First-principles data

compound; space group; case; expt.; method; remark; result
NiFe; R-3m; -; NiFe (P4/mmm): volume 11.49 Å³/atom (diffraction); DFT-r2SCAN; -; volume 11.2 Å³ per atom
orthorhombic bismuth triselenide; Pnma; native Se interstitial, at the allowed chemical potentials that minimize its formation energy; -; r2SCAN+rVV10 with HSE06 band edges; further charges may be stable; formation energy with Fermi level at valence band top (charge -2) 3.62 eV
TiSb2 (titanium diantimonide); C2/m; -; -; DFT-r2SCAN; -; states at Fermi level with spin-orbit coupling 0.73 per eV per atom
GaPtV6; Pm-3; -; -; DFT-r2SCAN; -; volume 13.7 Å³ per atom
CaSHI; P6_3mc; -; -; r2SCAN+rVV10; -; energy of formation -1.36 eV per atom
LaCuZn2Ge; Imm2; -; -; AM05; -; density of states within about 0.4 eV of the Fermi level 0.386 states/eV per atom
NaAc2OsO6; P21/c; -; -; DFT-r2SCAN; -; "field gradient Vzz (Na) -0.34 ×10²¹ V/m²; field gradient's asymmetry (Na) 0.56; quadrupole coupling size (Na) 0.847 MHz; highest NQR line (Na) 0.445 MHz; field gradient Vzz (Ac) -21.8 ×10²¹ V/m²; field gradient's asymmetry (Ac) 0.41"
Ga2PtHf; Cmcm; -; -; DFT-r2SCAN; -; resistivity times mean free path along worst axis 21.5 ×10⁻¹⁶ Ω m²
Rb2KLaCl6; P21/c; -; -; r2SCAN+rVV10; -; "electron density of states mass 37 m_e; effective density of conduction states at 300 K 5.6e+21 per cm³; distance to the next conduction band 0.00 eV; hole mass 15 m_e; hole density of states mass 16 m_e; effective density of valence states at 300 K 1.6e+21 per cm³"
orthorhombic indium orthovanadate; -; -; volume 13.53 Å³/atom (diffraction); r2SCAN+rVV10; -; volume 13.3 Å³ per atom
Co2FeSi(110) (Fm-3m) on a GaP(110) (F-43m) substrate; -; -; -; r2SCAN+rVV10; -; "shortest distance across 2.25 Å; interface dipole 0.91 eV"
Hf2ScYP4; P2/m; -; -; DFT-r2SCAN; -; volume 19.2 Å³ per atom
Cu2EuKTe4; P4mm; -; -; DFT-HSE06; -; theoretical band gap 0.00 eV
Mn3Co3Pt2Ni2; P4mm; -; -; DFT-PBEsol; -; net moment 1.36 μB per atom
HfPbO4; P2/c; -; -; DFT-r2SCAN; -; theoretical least direct gap 2.24 eV
Sr4MgSb3O12; Im-3m; -; -; DFT-r2SCAN; -; "shear modulus 90.0 GPa; Young's modulus 223 GPa; Poisson ratio 0.24; density 5.83 g/cm³; hydrostatic bulk modulus 144 GPa; universal anisotropy index 0.02"
ScYSrTe4; P2/m; -; -; r2SCAN+rVV10; -; distance to the next valence band 0.04 eV
Te2I (ditellurium iodide); Pnma; -; -; r2SCAN+rVV10; -; "hole mass (along a) 0.37 m_e; hole mass (along b) 0.48 m_e; hole mass (along c) 1.3 m_e"
NpTmBaO6; P-31c; -; -; DFT-HSE06; 4f levels left out; "theoretical least direct gap 3.19 eV; theoretical band gap with spin-orbit coupling 2.84 eV; theoretical least direct gap with spin-orbit coupling 2.86 eV"
wolframite-type magnesium molybdate; P2/c; F replacing O, at (x, y, z) = (0.28, 0.39, 0.06), Wyckoff 4g; -; r2SCAN with HSE06 band edges; further charges may be stable; "unpaired electrons (charge +1) 0.00; unpaired electrons (charge 0) 1"
TiBa3O5; R3c; -; -; DFT-r2SCAN; -; "density 5.39 g/cm³; energy above competing phases 31 meV/atom; cohesive energy 5.92 eV/atom"
IrTi2B2; P4/mbm; -; -; rMS-RPBEl; -; density of states within about 0.2 eV of the Fermi level 0.435 states/eV per atom
type-IV clathrate elemental silicon; -; calculated at 300 K; -; DFT-r2SCAN; -; "cubic forces at classical thermal displacements percent of harmonic 15; four phonon percent of heat carrying phonons scattering 5; tunnelling percent of conductivity 1"
Al2AgNi3Ti6; I4mm; -; -; MACE-MPA-0 (machine-learned potential); -; "transverse speed of sound in a polycrystal 2.681 km/s; elastic Debye temperature 364.1 K"